First-principles data

crystal; symmetry; system; method; remark; result; measured
Co2Hf3Si4; C2/m; -; DFT-PBEsol; -; calculated band gap 0.00 eV; -
K8Pd3H8; C2/m; -; r2SCAN shifted to the HSE06 gap; -; "calculated onset above band gap 0.01 eV; onset of direct absorption at 10 per μm 2.02 eV; direct absorption at 589 nm 14 per μm; efficiency of an ideal solar cell 0.5 μm thick by direct absorption 31.1 %"; -
Mg2CdHgSe4; Pm; -; DFT (LDA); -; volume 27.1 Å³ per atom; -
CaSnF6; R-3; -; DFT-r2SCAN; -; "vibrational free energy (50 K) 50 meV/atom; vibrational free energy (100 K) 46 meV/atom; vibrational free energy (200 K) 31 meV/atom; vibrational free energy (298 K) 7 meV/atom; vibrational free energy (600 K) -105 meV/atom; vibrational free energy (1000 K) -311 meV/atom"; -
In6S7 (hexaindium heptasulfide); P21/m; -; r2SCANh; -; volume 23.3 Å³ per atom; volume = 22.86 Å³/atom (diffraction)
Na4UO5; I4/m; -; DFT-r2SCAN; -; static dielectric constant 10.7; -
C7H5N3O2; P-1; -; r2SCAN+rVV10; -; "elastic constant (C45) 9.4 GPa; elastic constant (C46) 3.4 GPa; elastic constant (C56) 2.1 GPa"; -
LuCuAs2; P4/nmm; -; DFT-r2SCAN; -; "mean Bader charge (Lu) 1.73 e; mean Bader charge (Cu) 0.11 e; mean Bader charge (As) -0.92 e"; -
YNi2SiGe; Pma2; 2 + 2 superlattice; DFT-PBEsol; -; bulk modulus 145 GPa; -
Mg3Fe3(PO4)4; P1; -; r2SCAN+U; -; "shear modulus 36.1 GPa; Young's modulus 94.1 GPa; Poisson ratio 0.30; density 3.17 g/cm³; hydrostatic bulk modulus 72.1 GPa; universal anisotropy index 0.75"; -
SrAs2O4; C2; -; r2SCAN+rVV10; elastically unstable; "elastic constant (C44) 23.2 GPa; elastic constant (C55) 5.2 GPa; elastic constant (C66) -1.8 GPa; elastic constant (C15) 3.4 GPa; elastic constant (C25) -1.0 GPa; elastic constant (C35) 2.1 GPa"; -
Sc2Hg2O; Fd-3m; -; DFT-PBEsol; -; "density 8.73 g/cm³; energy above competing phases 91 meV/atom; states at Fermi level 0.51 per eV per atom"; -